Within PBE, tetragonal barium molybdate is found to have a ΔH<sub>f</sub> of -2.58 eV atom⁻¹. Measurements on it find a formation enthalpy of -1550 kJ/mol (scheelite, tetragonal, powder, 298.15 K, solution calorimetry).
Zr4H15 (I-43d) was studied in r²SCAN, where its ΔH<sub>f</sub> equals -0.40 eV atom⁻¹.
cubic ordered K<sub>2</sub>Te<sub>0.75</sub>Se<sub>0.25</sub> (No. 221) was studied in PBEsol, where its electron effective mass equals 0.30 m0.
orthorhombic SiTaW (No. 62) was studied in PBE, where its net spin moment equals 0.00 Bohr magnetons per atom.
orthorhombic scandium phosphate (No. 63) was studied in r²SCAN, where its low-frequency dielectric constant equals 11.1.
tetragonal GePRh<sub>4</sub> (No. 123) was studied in r²SCAN, where its atomic volume equals 14.7 Å³/atom.
Within r²SCAN+rVV10, triclinic MgPuO<sub>2</sub>(OH)<sub>4</sub>·2H<sub>2</sub>O (No. 1) is found to have a ρ<sub>calc</sub> of 4.57 g/cm3 and a cohesive energy of 4.25 eV atom⁻¹.
Within PBEsol, tetragonal HgNa<sub>2</sub>O<sub>2</sub> (No. 139) is found to have a theoretical energy gap of 1.74 eV.
Within r²SCAN+D4, SbNS2Cl6 (Immm) is found to have a ρ<sub>calc</sub> of 2.66 g/cm3 and a formation energy ΔE<sub>cp</sub> relative to the most competing phases of 75 meV per atom.
monoclinic Hf<sub>3</sub>N<sub>8</sub>Si<sub>3</sub> (No. 5) was studied in PBE, where its electron effective mass equals 0.63 m0.
BaSb2 (P21/m) was studied in PBE, where its net spin moment equals 0.00 Bohr magnetons per atom.
Within r²SCAN, KMgAlH6 (I4/mmm) (species: H2, start: crystal) is found to have a theoretical gravimetric H<sub>2</sub> release capacity of 6.27 %.